Simulation summary

Task: estimate the r2SCAN result for hexagonal MgPtIn (P-62m, #189).
Answer: energy above the hull (EAH) 51 meV/atom, cohesive energy 3.91 eV per atom, density of states at the Fermi energy 0.32 per eV per atom, bare Sommerfeld coefficient 2.28 mJ/(mol K²), density 9.87 g/cm³ and formation energy with SOC -0.617 eV per atom

Task: estimate the PET-MAD, by thermodynamic integration result for tetragonal ScRuZn2 (I4/mmm, #139).
Answer: melting point predicted by a universal machine-learning interatomic potential 1278 K, latent heat of fusion (universal MLIP) 83.2 kJ/mol and volume change on melting (universal potential) 8.7 %

Q: What does r2SCAN give for monoclinic MoCoPt6 (C2/m, #12)?
A: The energy above the hull (EAH) is 18 meV/atom, the cohesive energy is 5.77 eV per atom, the density of states at the Fermi energy is 0.69 per eV per atom, the bare Sommerfeld coefficient is 13.04 mJ/(mol K²), the density is 18.51 g/cm³ and the formation energy with SOC is -0.198 eV per atom.

Q: What does r2SCAN give for monoclinic LiGaW2O8 (P2/c, #13)?
A: The 50 K vibrational entropy is 12 J/(mol K), the 100 K vibrational entropy is 48 J/(mol K), the 200 K vibrational entropy is 136 J/(mol K), the 298 K vibrational entropy is 214 J/(mol K), the 600 K vibrational entropy is 386 J/(mol K) and the 1000 K vibrational entropy is 530 J/(mol K).

Task: estimate the r2SCAN result for Zn2Si2As3P (C2).
Answer: 50 K vibrational entropy 20.8 J/(mol K), 100 K vibrational entropy 68.0 J/(mol K), 200 K vibrational entropy 156.0 J/(mol K), 298 K vibrational entropy 222.4 J/(mol K), 600 K vibrational entropy 352.8 J/(mol K) and 1000 K vibrational entropy 452.0 J/(mol K)

Q: What does r2SCAN+rVV10 give for a-Ge–Se (23 at.% Ge and 77 at.% Se) (remark: a learned potential made the glass)?
A: The phonon contribution to the entropy at 300 K is 4.92 k_B per atom and the zero-point vibrational energy (ZPVE) is 27.8 meV/atom.

Task: estimate the r2SCAN result for Zr4CuC2 (Cmcm).
Answer: energy above the hull (EAH) 36 meV/atom, cohesive energy 6.63 eV per atom, density of states at the Fermi energy 0.59 per eV per atom, bare Sommerfeld coefficient 9.73 mJ/(mol K²) and density 6.67 g/cm³

Q: What does r2SCAN give for tetragonal Y2RuGa (P4/mmm, #123)?
A: The energy above the hull (EAH) is 83 meV/atom, the cohesive energy is 4.83 eV per atom, the density of states at the Fermi energy is 0.43 per eV per atom, the bare Sommerfeld coefficient is 4.08 mJ/(mol K²) and the density is 6.87 g/cm³.

Task: estimate the r2SCAN result for orthorhombic Ca2InN (Cmcm, #63).
Answer: SC gap 0.46 meV, relative spread of the superconducting gap 120 %, superconducting London penetration depth 95 nm, coherence length 120 nm, renormalized Sommerfeld coefficient γ0(1 + λep) 5.2 mJ/(K² mol of formula units) and sum of the spin-up and spin-down DOS at the Fermi energy 0.30 per eV per atom
In experiments on Ca2InN (Cmcm), the Sommerfeld coefficient is 4.24 mJ/(mol K²) (below 1.2 K, from the heat capacity, on a polycrystal).

Q: What does PBEsol+DMFT give for Nb2Ir3Zn (P4/mmm)?
A: The electronic specific-heat coefficient γ is 10.680 mJ/(mol K²).

Q: What does r2SCAN give for CdSiPAs (I212121)?
A: The lowest Γ-point phonon frequency excluding acoustic modes (imaginary reported as negative) is 58.89 1/cm, the mean linear thermal expansivity at 300 K is 5.185 ppm/°C, the macroscopic Grüneisen parameter at 300 K is 0.727, the heat capacity at constant pressure (300 K) is 88.28 J/(mol K) and the standard entropy at 298.15 K is 118.84 J/(mol K).

Task: estimate the PET-OMAD-S (machine-learned potential) result for monoclinic ordered Sn0.2Si0.8 (C2/m, #12).
Answer: lowest Γ-point phonon frequency excluding acoustic modes (imaginary reported as negative) 59.72 1/cm, mean linear thermal expansivity at 300 K 2.454 ppm/°C, macroscopic Grüneisen parameter at 300 K 0.350, heat capacity at constant pressure (300 K) 21.13 J/(mol K) and standard entropy at 298.15 K 25.45 J/(mol K)

Q: What does r2SCAN+U+rVV10 give for monoclinic CsTl2MnBr8 (P2/m, #10)?
A: The energy above the hull (EAH) is 116 meV/atom, the density of states at the Fermi energy is 0.20 per eV per atom, the bare Sommerfeld coefficient is 5.6 mJ/(mol K²), the density is 5.44 g/cm³ and the formation energy with SOC is -0.916 eV per atom.

Task: estimate the r2SCAN result for Pd2Cu5Au5 (C2/m).
Answer: energy above the hull (EAH) 55 meV/atom, cohesive energy 3.78 eV per atom, density of states at the Fermi energy 0.27 per eV per atom, bare Sommerfeld coefficient 7.6 mJ/(mol K²), density 14.29 g/cm³ and formation energy with SOC -0.060 eV per atom

Task: estimate the PBEsol+DMFT result for trigonal FeCo3Ni2 (P3m1, #156).
Answer: electronic specific-heat coefficient γ 71.58 mJ/(mol K²)

Task: estimate the r2SCAN+rVV10 result for MnInGaS4 (R3m).
Answer: energy above the hull (EAH) 89 meV/atom, cohesive energy 3.88 eV per atom, density of states at the Fermi energy 0.13 per eV per atom, bare Sommerfeld coefficient 2.24 mJ/(mol K²) and density 4.04 g/cm³

Task: estimate the PBEsol+DMFT result for Co5Al4 (I4/mmm) (-3% biaxial strain in the (001) plane).
Answer: electronic specific-heat coefficient γ 42.246 mJ/(mol K²)

Task: estimate the r2SCAN, harmonic, at constant volume result for monoclinic PrCu16Zn7AlGe7S32 (Cm, #8).
Answer: molar heat capacity at constant volume at 298 K (harmonic, r²SCAN) 1440 J/(mol K)

Task: estimate the r2SCAN result for orthorhombic Sc6Rh2In (Immm, #71).
Answer: energy above the hull (EAH) 29 meV/atom, cohesive energy 4.79 eV per atom, density of states at the Fermi energy 1.01 per eV per atom, bare Sommerfeld coefficient 21.33 mJ/(mol K²) and density 5.11 g/cm³

Task: estimate the PBEsol+DMFT result for Ti2GaC MAX phase (P63/mmc) (-2.4% uniaxial strain along [0001]).
Answer: electronic specific-heat coefficient γ 3.392 mJ/(mol K²)

Task: estimate the PBEsol+DMFT result for orthorhombic ruthenium monosilicide (RuSi) (Pmmn, #59).
Answer: electronic specific-heat coefficient γ 2.560 mJ/(mol K²)

Q: What does r2SCAN+rVV10 give for a-Al0.39Si0.31Hf0.21Zr0.09Ox (remark: a learned potential made the glass)?
A: The phonon contribution to the entropy at 300 K is 1.86 k_B per atom and the zero-point vibrational energy (ZPVE) is 88.2 meV/atom.

Q: What does r2SCAN+rVV10 give for rhombohedral K4NaPa3S8 (R-3m, #166)?
A: The energy above the hull (EAH) is 35 meV/atom, the cohesive energy is 4.88 eV per atom, the density of states at the Fermi energy is 0.37 per eV per atom, the bare Sommerfeld coefficient is 13.9 mJ/(mol K²), the density is 4.47 g/cm³ and the formation energy with SOC is -1.749 eV per atom.

Task: estimate the r2SCAN+rVV10 result for monoclinic Ag2CdSnS4 (Pm, #6).
Answer: 50 K vibrational entropy 73.6 J/(mol K), 100 K vibrational entropy 144.0 J/(mol K), 200 K vibrational entropy 248.0 J/(mol K), 298 K vibrational entropy 319.2 J/(mol K), 600 K vibrational entropy 453.6 J/(mol K) and 1000 K vibrational entropy 554.4 J/(mol K)
Measurements on Ag2CdSnS4 (phase not stated) find a standard entropy of 294.4 J/(mol K) (298 K).

Q: What does r2SCAN+rVV10 give for monoclinic ZnInGaTe2Se2 (C2, #5)?
A: The isochoric molar heat capacity at 50 K is 72.1 J/(mol K), the isochoric molar heat capacity at 100 K is 126.0 J/(mol K), the isochoric molar heat capacity at 200 K is 158.9 J/(mol K), the isochoric molar heat capacity at 298 K is 167.3 J/(mol K), the isochoric molar heat capacity at 600 K is 172.9 J/(mol K) and the isochoric molar heat capacity at 1000 K is 173.6 J/(mol K).

Q: What does a learned potential, harmonic, on a structure that the potential relaxed and DFT didn't give for orthorhombic Ba11Mn24GeSb24 (Imm2, #44) (element: Ge)?
A: The MLIP ratio of the top to the bottom of the first phonon gap (1 if gapless) is 1, the zero-point energy from a machine-learned potential is 21.1 meV/atom, the vibrational entropy at 298 K from a machine-learning potential is 2628 J/(mol K), the centroid of the Ge partial VDOS from a machine-learned force field (MLFF) is 57 1/cm and the one-dimensional root-mean-square displacement of germanium at 298 K (MLIP) is 0.294 Å.

Q: What does r2SCAN give for monoclinic FeCu2Zn8 (C2/m, #12)?
A: The energy above the hull (EAH) is 38 meV/atom, the cohesive energy is 2.24 eV per atom, the density of states at the Fermi energy is 0.25 per eV per atom, the bare Sommerfeld coefficient is 6.4 mJ/(mol K²) and the density is 8.15 g/cm³.

Q: What does r2SCAN give for monoclinic Ag2Pt3O8 (C2/m, #12)?
A: The 50 K vibrational entropy is 34 J/(mol K), the 100 K vibrational entropy is 91 J/(mol K), the 200 K vibrational entropy is 195 J/(mol K), the 298 K vibrational entropy is 285 J/(mol K), the 600 K vibrational entropy is 480 J/(mol K) and the 1000 K vibrational entropy is 638 J/(mol K).

Task: estimate the r2SCAN result for orthorhombic ordered Cr2Ga0.5Al0.5 (Cmmm, #65).
Answer: energy above the hull (EAH) 23 meV/atom, cohesive energy 3.50 eV per atom, density of states at the Fermi energy 0.18 per eV per atom, bare Sommerfeld coefficient 1.26 mJ/(mol K²) and density 6.28 g/cm³

Task: estimate the r2SCAN result for Ca2BeSi2O7 (P-421m).
Answer: 50 K vibrational entropy 7 J/(mol K), 100 K vibrational entropy 37 J/(mol K), 200 K vibrational entropy 110 J/(mol K), 298 K vibrational entropy 179 J/(mol K), 600 K vibrational entropy 341 J/(mol K) and 1000 K vibrational entropy 480 J/(mol K)

Q: What does r2SCAN give for La3Ni2Ga7 (R-3m)?
A: The energy above the hull (EAH) is 113 meV/atom, the cohesive energy is 4.02 eV per atom, the density of states at the Fermi energy is 0.45 per eV per atom, the bare Sommerfeld coefficient is 12.8 mJ/(mol K²) and the density is 7.43 g/cm³.

Q: What does r2SCAN+U give for triclinic BaVF6 (P-1, #2)?
A: The 50 K vibrational entropy is 24.8 J/(mol K), the 100 K vibrational entropy is 73.6 J/(mol K), the 200 K vibrational entropy is 156.8 J/(mol K), the 298 K vibrational entropy is 219.2 J/(mol K), the 600 K vibrational entropy is 345.6 J/(mol K) and the 1000 K vibrational entropy is 444.8 J/(mol K).